Calculated properties

r2SCAN+rVV10 predicts that olivine-type Ca2SiSe4 has a cell volume per atom of 27.9 A^3/atom.

HSE06@PBE gives the aluminum nitride AlN a theoretical lowest direct band-gap energy E_dir of 5.523 eV. Measurements on it find a band gap of 6.2 eV (2H, 300 K).

r2SCAN+rVV10 predicts that Y8B9F8 [Amm2] has an enthalpy of formation of -2.25 eV/atom.

DFT-r2SCAN gives Rb2SiF6 [Fm-3m] a theoretical band gap of 8.32 eV.

DFT-r2SCAN predicts that K2Ga2GeAs4 [Ibam] has a cell volume per atom of 26.8 A^3/atom.

DFT-PBEsol gives Sr2PtH6 [Cmce] a mass density of 6.02 g cm⁻³.

DFT-HSE06 predicts that the sodium scandium sulfide NaScS2 [R-3m] has a theoretical lowest direct band-gap energy E_dir of 3.712 eV.

r2SCAN, of the electrons alone, at long wavelengths predicts that PbBrCl3 [P-1] has a n_max − n_min of 0.658 and an index of refraction (n) of 2.143.

DFT-PBE gives CrB-type NiB (-2.4% biaxial strain in the (100) plane) a cell volume per atom of 7.9 A^3/atom. Measurements on unstrained NiB (Cmcm) find a volume of 8.02 Å³/atom (diffraction).

rev-vdW-DF2 predicts that Li3H(OH)2 [I4/mmm] has a mass density of 1.45 g cm⁻³.

DFT-r2SCAN gives SrGe2 [Cmcm] a cell volume per atom of 26.1 A^3/atom. Experimentally, SrGe2 (P-3m1) has a volume of 25.11 Å³/atom (diffraction).

r2SCAN+rVV10 gives Sr2CuWO6 [I4/m] a maximum atomic magnetic moment μ_max of 0.68 Bohr magnetons, a saturation magnetization of 0.00 T and an energy of the lowest non-ferromagnetic order relative to the ferromagnetic state of -27 meV per magnetic atom. In the lab, it shows an ordered moment of 0.57 μB (for Cu, 3 K, high-flux neutron powder diffraction).

r2SCAN+rVV10 predicts that Li2ZnSiO4 [Pc] has a magnetic moment per atom of 0.00 μB/atom.

PET-OMAD-S+D3(BJ) (machine-learned potential) gives a two-dimensional structure of bismuth sulfide Bi2S3 [R-3m] (1 layer) a cleavage energy Ecl of 0.56 J m-2.

DFT-r2SCAN gives cristobalite-type BPO4 [I-4] (remark: doubtful) a minimum distance from P to its nearest neighbors of 1.527 Å and a longest P bond length in the first coordination shell of 1.527 Å.

DFT-PBE gives Ti on the Hf site in Hf-Zr-W compound HfZrW4 [F-43m] (1 in 4) an average DOS within approximately ±0.4 eV of the Fermi level of 0.490 states/eV per atom.

DFT-r2SCAN predicts that the iron silicide FeSi2 [C2/m] has a bulk modulus B0 of 175 GPa. Measurements on FeSi2 (Cmce) find a bulk modulus of 243.5 GPa.

DFT-PBEsol gives the tantalum titanium carbide TaTiC [P3m1] a bulk resistivity × MFP, basal plane of 7.972 10⁻¹⁶ Ω m² and a ρ0 × λ (∥ c) of 8.022 10⁻¹⁶ Ω m².

DFT-r2SCAN gives the beryllium vanadium oxide BeV2O6 [I-42d] an enthalpy of formation of -2.58 eV/atom.

DFT-r2SCAN gives LaNiIn2 [Cmcm] a magnetic moment per atom of 0.00 μB/atom.

SevenNet-l3i5 (machine-learned potential) gives the zinc oxide ZnO (+2.4% biaxial strain in the (0001) plane) an E(ε) − E(0) of 8.804 meV/atom and an avg. in-plane stress (+ = tension) of 4.639 GPa.

DFT-PBE gives the lithium niobium boride LiNbB4 [Immm] a magnetic moment per atom of 0.00 μB/atom.

DFT (LDA) gives the scandium aluminum nitride ScAlN2 [R-3m] (-1.6% biaxial strain in the (0001) plane) a cell volume per atom of 9.2 A^3/atom.

DFT-PBEsol gives the Nb-Ir compound Nb3Ir [Pm-3n] (on the lattice of Nb3Au) a ρ(300 K) of 40.5 micro-ohm cm.

PET-MAD-S 1.6+D3(BJ) (machine-learned potential) predicts that a two-dimensional structure of SbGaSe2S (two layers, turned 180°, Se over S) has an interlayer binding energy of the bilayer of 0.212 J m-2.

DFT-r2SCAN gives Y12Ni5Pd2 [Imm2] an enthalpy of formation of -0.36 eV/atom.

rev-vdW-DF2 gives LiSbO2 [P4mm] (+0.8% uniaxial strain along [110]) a cell volume per atom of 14.6 A^3/atom.

DFT-r2SCAN gives NaZnP [P63/mmc] a mass density of 3.32 g cm⁻³, a decomposition energy (negative if stable) of -104 meV/atom and an E_coh of 2.53 eV/atom.

DFT-r2SCAN predicts that the lithium lutetium hydride LiLuH3 [P63/mmc] has a mass density of 6.06 g cm⁻³, a decomposition energy (negative if stable) of 115 meV/atom, an E_coh of 3.11 eV/atom and a density of states at the Fermi energy of 0.20 per eV per atom.

SevenNet-l3i5 (machine-learned potential) predicts that the Ir-Rh-Ni-Al compound IrRh2NiAl4 [Pmm2] has a softest optical mode frequency at q = 0 (negative if unstable) of 54.95 cm-1.

HSE06+D3 predicts that PCl5 [P4/n] has a magnetic moment per atom of 0.00 μB/atom.

WC predicts that the Mn-Fe-Ga compound MnFe2Ga [I4/mmm] (+1.5% biaxial strain in the (001) plane) has a magnetic moment per atom of 0.00 μB/atom.